Computed values

Formula  Space group  Case  Method  Remark  Result  experiment
K3AlP2  P-1  C on P's site, site 2i at 0.28 0.78 0.86  HSE  -  transition level above valence band (0/-1) 1.37 eV; transition level below conduction band (0/-1) 0.03 eV  -
orthorhombic Sc1 Te4 Y3  Cmmm, orthorhombic  -  r2SCAN+rVV10  -  bulk modulus 68 GPa  -
monoclinic ordered Zn₀.₅Cd₀.₅S₀.₅Se₀.₅  Cm, monoclinic  -  M06-SX  -  calculated band gap 2.20 eV  Zn0.5Cd0.5S0.5Se0.5 (wurtzite, P63mc): band gap 2.45 eV (film, 300 K, optical transmission)
tetragonal Mo2 O8 Pa1 Zn1  I4̄, tetragonal  -  r2SCAN+U shifted to the HSE06 gap  -  calculated onset above band gap 0.31 eV; onset of direct absorption at 10 per μm 2.76 eV; direct absorption at 589 nm 4.0 per μm; efficiency of an ideal solar cell 0.5 μm thick by direct absorption 21.7 %  -
InSbTe2  Fd-3m  -  r²SCAN  -  energy relative to the R-3m order 0.714 meV/atom  -
cubic Al16 Hf6 Pd7  Fm3̄m, cubic  -  r²SCAN  -  states at Fermi level with spin-orbit coupling 0.23 per eV per atom  -
CsAlVF6  Imma  -  r2SCAN+U shifted to the HSE06 gap  -  refractive index at long wavelengths 1.48; electronic permittivity 2.18; refractive index at 589 nm 1.48; birefringence at long wavelengths 0.010; birefringence at 589 nm 0.011; Abbe number 83  -
tetragonal H1 Sr9 Tl4  I4/m, tetragonal  -  r²SCAN  -  reflectance (450 nm) 46 %; reflectance (550 nm) 50 %; reflectance (633 nm) 53 %; reflectance (650 nm) 54 %  -
Ba4SrPu3O12  Im-3m  -  r²SCAN  -  formation energy -3.17 eV/atom  -
GeSeS  P21/c  Se on Ge's site  HSE  further charges may be stable  transition level above valence band (+2/0) 0.84 eV; transition level below conduction band (+2/0) 1.78 eV  -
tetragonal H30 Li6 Mn5 Ta4  I4̄, tetragonal  -  r²SCAN  -  bulk modulus 102 GPa  -
cubic Ag1 Co4 Nb1  F4̄3m, cubic  neutral v(Ag), simulation box of 24 atoms  r²SCAN  -  density of states within about 0.4 eV of the Fermi level 0.988 states/eV per atom; spin polarisation near the Fermi level -49.18 %; net spin moment of the cell 22.74 μB; largest spin moment on one atom 1.793 μB  -
Y2Rh3Ga  R-3m  -  r²SCAN  -  states at the Fermi level per eV per atom of its element (Y 4d) 0.36; states at the Fermi level per eV per atom of its element (Rh 4d) 0.36; states at the Fermi level per eV per atom of its element (Ga 4s) 0.049; states at the Fermi level per eV per atom of its element (Ga 4p) 0.35  -
Zr2NbGe6  C222  -  r²SCAN  -  shear modulus 101 GPa; Young's modulus 241 GPa; Poisson ratio 0.19; density 7.54 g/cm³; hydrostatic bulk modulus 130 GPa; universal anisotropy index 0.13  -
monoclinic Br4 Co1 Cs1 Tl1  P2₁/m, monoclinic  -  r2SCAN+U+rVV10  -  mean spins with what they induce (Co) 3 μB  -
Ba2PtAg  P21/m  -  r²SCAN  -  resistivity times mean free path along worst axis 28.5 ×10⁻¹⁶ Ω m²  -
tetragonal As2 Er1 Ni4  P4₂/mnm, tetragonal  -  r²SCAN  -  field gradient Vzz (Ni) -1.51 ×10²¹ V/m²; field gradient's asymmetry (Ni) 0.05; quadrupole coupling size (Ni) 5.91 MHz; highest NQR line (Ni) 2.96 MHz; field gradient Vzz (As) 6.46 ×10²¹ V/m²; field gradient's asymmetry (As) 0.70  -
cubic Fe1 Mg1 O6 Sr2  Fm3̄m, cubic  -  r2SCAN+U  -  field gradient Vzz (Sr) 0.00 ×10²¹ V/m²; field gradient Vzz (Mg) 0.00 ×10²¹ V/m²; field gradient Vzz (Fe) 0.00 ×10²¹ V/m²; field gradient Vzz (O) 7.21 ×10²¹ V/m²; field gradient's asymmetry (O) 0.00; quadrupole coupling size (O) 4.47 MHz  -
orthorhombic Cu1 Ir1 Ru1 Ta1  Pmmm, orthorhombic  -  LAK  -  density of states within about 0.2 eV of the Fermi level 0.908 states/eV per atom; mean Fermi velocity 2.679 10⁵ m/s  -
1L-GaTe/1L-ZrNI  -  -  r2SCAN+rVV10  -  binding energy 13.0 meV/Å²; spacing 3.78 Å; interface dipole 0.0713 eV  -
hexagonal Bi1 N2 Sc3  P6₃/mmc, hexagonal  -  r²SCAN  -  formation energy -1.60 eV/atom  -
monoclinic C1 F1 Sr1  C2/m, monoclinic  S(F), growth conditions giving the lowest defect formation energy  r2SCAN with HSE06 band edges  -  formation energy with Fermi level at valence band top (charge +3) -0.32 eV; formation energy with Fermi level at valence band top (charge +2) 0.78 eV; formation energy with Fermi level at valence band top (charge +1) 0.88 eV; formation energy with Fermi level at valence band top (charge 0) 4.62 eV; formation energy with Fermi level at valence band top (charge -1) 6.57 eV  -
monoclinic As4 Ga3 Ge5 K1 La2 O2  Pm, monoclinic  -  HSE  -  calculated least direct gap 0.71 eV; density 5.23 g/cm³; energy above competing phases 2 meV/atom  -
orthorhombic As2 Hg4 O7  Pnma, orthorhombic  -  r²SCAN  -  electrons per atom (filled shells, O 2p) 5.0; band centre from the valence band top (filled shells, O 2p) -3.24 eV  -
orthorhombic Rb2 Se2 Te1  Cmc2₁, orthorhombic  -  r2SCAN with spin–orbit coupling  The undoped crystal's own electrons and holes change the coefficient by 10 μV/K or more up to 10¹⁹ per cm³ at 900 K, and the second set's often at heavier doping and lower temperature too. Those values hang on the gap, and on giving electrons and holes the same relaxation time. r2SCAN usually makes a gap too narrow. HSE06 gives these bands a gap of 1.41 eV  undoped Seebeck coefficient (600 K) -505 μV/K; undoped Seebeck coefficient (900 K) -393 μV/K  -
orthorhombic Am1 O16 V4 Y3  C222, orthorhombic  -  r²SCAN  -  formation energy -3.22 eV/atom  -
orthorhombic Ba2 P2 Zn1  Cmc2₁, orthorhombic  -  r2SCAN+rVV10  -  formation energy -1.08 eV/atom  -
tetragonal Ag1 Ir3 La2 Sn4  P4̄m2, tetragonal  -  r²SCAN  -  colour CIELAB (L*) 73; colour CIELAB (a*) 2; colour CIELAB (b*) 5; colour CIELAB (C*) 5  -
MgAl2Se4  R-3m  interstitial Se  HSE  further charges may be stable  transition level above valence band (0/-2) 1.56 eV; transition level below conduction band (0/-2) 0.52 eV  -
TiVMo2O6  R3  -  r²SCAN  doubtful  lattice constant a 5.022 Å; lattice constant c 14.74 Å; density 5.983 g/cm³; mean distance to the nearest neighbour 2.018 Å; shortest distance from O to its first shell of neighbours 1.966 Å; longest distance from O to its first shell of neighbours 2.109 Å  -
K2Mg3SiAs4  C222  -  r2SCAN+rVV10  -  calculated band gap 1.26 eV  -
rhombohedral O12 P3 Ta1 Ti1  R3c, rhombohedral  hole transport  r2SCAN with spin–orbit coupling  The holes are so heavy that they may hop rather than move in bands, which the calculation assumes  Seebeck coefficient at 300 K (doping 1e+18 per cm³) 717 μV/K; Seebeck coefficient at 300 K (doping 1e+19 per cm³) 519 μV/K; Seebeck coefficient at 300 K (doping 1e+20 per cm³) 324 μV/K; Seebeck coefficient at 300 K (doping 1e+21 per cm³) 140 μV/K  -